Simulation summary

Calculations on LiNbO2 (P63/mmc) with r2SCAN meta-GGA yield a mean atomic volume of 10 A^3/atom. When it is measured, the volume is 9.66 Å³/atom (diffraction).
Calculations on antifluorite Li2Se (+2% [111] uniaxial strain) with PET-MAD-S 1.6 (machine-learned potential) yield a mean atomic volume of 18 A^3/atom. Experimentally, unstrained Li2Se (Fm-3m) has a volume of 18.05 Å³/atom (diffraction).
With DFT (PBE), we obtain for UHf2B6 (P6/mmm) a mean atomic volume of 10 A^3/atom.
With DFT (PBEsol), we obtain for Ge1 Se1 Sn3 Te3 (R3m, #160) (-2% (0001) biaxial strain) a mean atomic volume of 29 A^3/atom.
With HSE06+D3, we obtain for B1 F4 H1 Zn1 (C2/c, #15) a mean atomic volume of 12 A^3/atom.
Calculations on Ag1 Au1 Cs3 I5 (Cc, #9) with r2SCAN+rVV10 yield a mean atomic volume of 42 A^3/atom.
With PET-MAD-S 1.6 (machine-learned potential), we obtain for Ga1 Sb1 (-1% (110) biaxial strain) a mean atomic volume of 28 A^3/atom.
Calculations on Cd1 Te1 (+0.75% (111) biaxial strain) with DFT-LDA yield a mean atomic volume of 33 A^3/atom. In experiments on unstrained Cd1 Te1 (F-43m), the volume is 34.01 Å³/atom (diffraction).
With r2SCAN meta-GGA, we obtain for H3 Na1 Pd1 Sr1 (Imm2, #44) a mean atomic volume of 15 A^3/atom.
With DFT (PBEsol), we obtain for C1 Mo1 Zr1 (I4_1md, #109) a mean atomic volume of 14 A^3/atom.
With r2SCAN meta-GGA, we obtain for Pb2 Si1 (Fm-3m, #225) a mean atomic volume of 29 A^3/atom.
With r2SCAN meta-GGA, we obtain for As1 Bi1 Sc2 (R-3m, #166) a mean atomic volume of 24 A^3/atom.
With r2SCAN meta-GGA, we obtain for Ni2 Te2 Zr7 (Imm2, #44) a mean atomic volume of 21 A^3/atom.
With PBEsol+D3(BJ), we obtain for Br1 K1 Se3 (R3m, #160) a mean atomic volume of 31 A^3/atom.
With rVV10, we obtain for N1 Ti1 a mean atomic volume of 10 A^3/atom. As measured, it has a volume of 9.51 Å³/atom (diffraction).
Calculations on Ag1 Ga2 Sb1 Te2 (Cmc2_1, #36) with HSE06+D3 yield a mean atomic volume of 29 A^3/atom.
With r2SCAN+rVV10, we obtain for Pb2OSe (P4/nmm) a mean atomic volume of 25 A^3/atom.
Calculations on Li2 Mn2 O12 S3 (I-4, #82) with r2SCAN+U yield a mean atomic volume of 14 A^3/atom.
Calculations on Cu3 Mn1 S2 Te2 (Cmm2, #35) with r2SCAN meta-GGA yield a mean atomic volume of 22 A^3/atom.
With r2SCAN meta-GGA, we obtain for B2 ScAl (Pm-3m) a mean atomic volume of 19 A^3/atom.
With DFT (PBEsol), we obtain for Ta3Ru2W (P4/mmm) a mean atomic volume of 16 A^3/atom.
With r2SCAN meta-GGA, we obtain for Bi1 F6 Rb1 (P6_3/mmc, #194) a mean atomic volume of 27 A^3/atom. Experiment gives Bi1 F6 Rb1 (R-3) a volume of 16.93 Å³/atom (diffraction).
Calculations on NaCrTeS4 (P2/m) (-1.5% uniaxial strain along [010]) with SevenNet-0 (machine-learned potential) yield a mean atomic volume of 23 A^3/atom.
With r2SCAN meta-GGA, we obtain for NaScO2 (I41/amd) a mean atomic volume of 11 A^3/atom. Experimentally, NaScO2 (R-3m) has a volume of 11.77 Å³/atom (diffraction).